compound & space group & case & functional & result & lab value \\
\hline
LaTi2Si2C & P4/mmm & - & r²SCAN & min. optical phonon freq. at Γ (imag. as negative) 145.2 cm^-1; average linear CTE at 300 K 7.336 10⁻⁶/K; Gruneisen gamma at 300 K 1.409; constant-pressure heat capacity at 300 K 129.42 J/(mol K); S at 298.15 K 136.32 J/(mol K) & - \\
ZrFe2Si2 & I4/mmm & - & r²SCAN & hull distance 0.0 meV/atom; E_coh per atom 5.43 eV atom⁻¹; electronic density of states at the Fermi level N(E_F) 0.26 per eV per atom; γ_band 3.05 mJ/(mol K²); density 6.03 g/cm^3 & - \\
Ag2Al2SeS3 & C2 & - & r²SCAN & phonon entropy at 50 K 45.6 J/(mol K); phonon entropy at 100 K 103.2 J/(mol K); phonon entropy at 200 K 196.0 J/(mol K); phonon entropy at 298 K 263.2 J/(mol K); phonon entropy at 600 K 393.6 J/(mol K); phonon entropy at 1000 K 493.6 J/(mol K) & - \\
La2NiPt & Amm2 & - & r2SCAN, harmonic & r2SCAN first phonon gap ω_top/ω_bottom (no gap = 1) 1; zero-point vibrational energy (ZPVE) from the r2SCAN meta-GGA 15.8 meV/atom; vibrational entropy S_vib at 298 K (r2SCAN) 196.8 J/(mol K) & - \\
Co3Sn5Sb & P2/m & - & r²SCAN & hull distance 101 meV/atom; E_coh per atom 3.59 eV atom⁻¹; electronic density of states at the Fermi level N(E_F) 0.45 per eV per atom; γ_band 9.54 mJ/(mol K²); density 7.70 g/cm^3; energy of formation including the spin-orbit interaction 0.081 eV atom⁻¹ & - \\
Nb4AlSb2 & I4/mcm & - & r²SCAN & hull distance 0.0 meV/atom; E_coh per atom 5.32 eV atom⁻¹; electronic density of states at the Fermi level N(E_F) 0.29 per eV per atom; γ_band 4.83 mJ/(mol K²); density 7.75 g/cm^3; energy of formation including the spin-orbit interaction -0.404 eV atom⁻¹ & - \\
MgAuGa & F-43m & - & r²SCAN & hull distance 21 meV/atom; E_coh per atom 3.08 eV atom⁻¹; electronic density of states at the Fermi level N(E_F) 0.37 per eV per atom; γ_band 2.64 mJ/(mol K²); density 8.13 g/cm^3; energy of formation including the spin-orbit interaction -0.449 eV atom⁻¹ & - \\
BaSr3Ca2Tc2O12 & P-4 & - & PBEsol+DMFT & γ 57.62 mJ/(mol K²) & - \\
Zr3Nb3N4 & R32 & at the lattice parameters of Zr3Mo3N4 & PBEsol+DMFT & γ 13.15 mJ/(mol K²) & - \\
LaIn3 & P6_3/mmc & - & r²SCAN & hull distance 0.0 meV/atom; E_coh per atom 3.38 eV atom⁻¹; electronic density of states at the Fermi level N(E_F) 0.33 per eV per atom; γ_band 3.08 mJ/(mol K²); density 7.40 g/cm^3 & LaIn3 (Pm-3m): Sommerfeld coefficient = 6.28 mJ/(mol K²) \\
Ba3CuPtO6 & C2/c & - & r²SCAN & phonon entropy at 50 K 26 J/(mol K); phonon entropy at 100 K 87 J/(mol K); phonon entropy at 200 K 196 J/(mol K); phonon entropy at 298 K 282 J/(mol K); phonon entropy at 600 K 455 J/(mol K); phonon entropy at 1000 K 591 J/(mol K) & - \\
Pt2Co3Cu3 & R-3m & 1/1 superlattice & PBEsol+DMFT & γ 200.72 mJ/(mol K²) & - \\
LuNiB4 & Pbam & - & r²SCAN & hull distance 0.0 meV/atom; E_coh per atom 6.22 eV atom⁻¹; electronic density of states at the Fermi level N(E_F) 0.29 per eV per atom; γ_band 4.14 mJ/(mol K²); density 8.34 g/cm^3 & - \\
ScHfAu6 & C2/m & - & r²SCAN & hull distance 58 meV/atom; E_coh per atom 4.41 eV atom⁻¹; electronic density of states at the Fermi level N(E_F) 0.39 per eV per atom; γ_band 7.36 mJ/(mol K²); density 16.19 g/cm^3; energy of formation including the spin-orbit interaction -0.568 eV atom⁻¹ & - \\
MnPt8 & Immm & - & r²SCAN & hull distance 24 meV/atom; E_coh per atom 5.63 eV atom⁻¹; electronic density of states at the Fermi level N(E_F) 1.10 per eV per atom; γ_band 23.40 mJ/(mol K²); density 19.66 g/cm^3; energy of formation including the spin-orbit interaction -0.207 eV atom⁻¹ & - \\
Ca2NiGe3 & Fmmm & - & r²SCAN & hull distance 15 meV/atom; E_coh per atom 4.03 eV atom⁻¹; electronic density of states at the Fermi level N(E_F) 0.39 per eV per atom; γ_band 5.52 mJ/(mol K²); density 4.68 g/cm^3 & - \\
CoPd3Cu & C2/m & - & r²SCAN & hull distance 31 meV/atom; E_coh per atom 4.22 eV atom⁻¹; electronic density of states at the Fermi level N(E_F) 0.63 per eV per atom; γ_band 7.40 mJ/(mol K²); density 10.77 g/cm^3 & - \\
La2CrSbO7 & Imma & - & r2SCAN+U & phonon entropy at 50 K 14 J/(mol K); phonon entropy at 100 K 53 J/(mol K); phonon entropy at 200 K 142 J/(mol K); phonon entropy at 298 K 220 J/(mol K); phonon entropy at 600 K 387 J/(mol K); phonon entropy at 1000 K 521 J/(mol K) & - \\
Ba3Al2ThO8 & P2_1 & - & r2SCAN, harmonic & r2SCAN first phonon gap ω_top/ω_bottom (no gap = 1) 1.03; zero-point vibrational energy (ZPVE) from the r2SCAN meta-GGA 59.5 meV/atom; vibrational entropy S_vib at 298 K (r2SCAN) 342 J/(mol K) & - \\
Ti3In & Pm-3m & - & PBEsol+DMFT & γ 12.220 mJ/(mol K²) & - \\
SiPdGe & P-62m & - & PBEsol+DMFT & γ 3.135 mJ/(mol K²) & - \\
Ba3SrIn & C2/m & - & r²SCAN & hull distance 35 meV/atom; E_coh per atom 2.31 eV atom⁻¹; electronic density of states at the Fermi level N(E_F) 0.78 per eV per atom; γ_band 9.25 mJ/(mol K²); density 3.84 g/cm^3 & - \\
ScFe4Si2 & P4_2/mnm & (001) face, 7.4 Å thick film & PBEsol+DMFT & γ 94.22 mJ/(mol K²) & - \\
BaPdPtAl & R3m & - & r²SCAN & hull distance 36 meV/atom; E_coh per atom 4.73 eV atom⁻¹; electronic density of states at the Fermi level N(E_F) 0.39 per eV per atom; γ_band 3.64 mJ/(mol K²); density 8.20 g/cm^3; energy of formation including the spin-orbit interaction -0.853 eV atom⁻¹ & - \\